When CuRuO₃ [Im3̄] is calculated with r2SCAN meta-GGA, the density ρ is 7.05 g/cm^3, the energy relative to competing phases is 91 meV per atom, the cohesive energy is 4.67 eV atom⁻¹ and the Fermi-level density of states is 0.25 per eV per atom.
We ran GGA-PBE on RbNdTe₄ [P4/nbm] and found that its enthalpy of formation is -1.0 eV atom⁻¹.
We ran MACE-MPA-0 (machine-learned potential) on MoCoCu₂ [P4mm] (remark: without LO-TO splitting) and found that its ω_max(Γ) is 210 1/cm.
When Ge₂TeI₂ [R3̄m] is calculated with optB86b-vdW, the magnetic moment per atom is 0.0 μ_B/atom.
We ran GGA-PBE on V11Ga2Al3 [P-4m2] and found that its cell volume per atom is 14 Å³/atom.
We ran DFT-LDA on LaCrGe3 [P63/mmc] (-1.5% biaxial strain in the (10-10) plane) and found that its density of states within about 0.2 eV of the Fermi energy is 0.489 states/eV per atom, its spin polarization near E_F is -5.69 % and its highest spin moment of any atom is 1.216 Bohr magnetons. In experiments on unstrained LaCrGe3 (hexagonal BaNiO3-type, P63/mmc), the ordered moment is 1.22 μB (for Cr, neutron diffraction).
When Ruddlesden-Popper Sr2TiO4 [I4/mmm] is calculated with GGA-PBEsol, the lowest zone-centre optic mode frequency (negative when imaginary) is 114.1 1/cm, the mean κ_lat (T = 300 K) is 5.480 W/m-K, the κ_L (⊥ c, 300 K) is 5.917 W/m-K, the c-axis lattice thermal conductivity at 300 K is 4.606 W/m-K and the direction-averaged lattice contribution to the thermal conductivity at 300 K with every element isotopically pure is 5.498 W/m-K. When Sr2TiO4 (I4/mmm) is measured, the thermal conductivity is 2.9 W/(m K) (film, 200 nm, along c, 295 K, time-domain thermoreflectance).
We ran r2SCAN+U on Mn₃GaO₆ [Ia3̄] and found that its density ρ is 5.29 g/cm^3 and its energy relative to competing phases is -6 meV per atom.